## non-crystalline Si0.74Al0.26O1.87
r²SCAN+rVV10 results
remark: a learned potential made the glass; the cells have voids
mean Born charge (Al): 2.64 e
mean Born charge (O): -1.62 e
mean Born charge (Si): 3.17 e

## TiPtSi (Pnma)
r²SCAN results
lattice constant a: 6.356 Å
lattice constant b: 3.795 Å
lattice constant c: 7.350 Å
density: 10.15 g/cm³
mean distance to the nearest neighbour: 2.470 Å
measured: a = 6.335, b = 3.801, c = 7.336 Å (powder XRD, on the paper's own axes)

## α-B (R-3m), +1.5% uniaxial strain along [11-20]
rMS-RPBEl results
energy relative to the unstrained cell: 2.028 meV/atom
uniaxial stress, positive in tension: 5.941 GPa

## tetragonal Cu2InAlTe4 (I-4)
HSE06 + spin-orbit coupling results
undoped Seebeck coefficient (900 K): -192 μV/K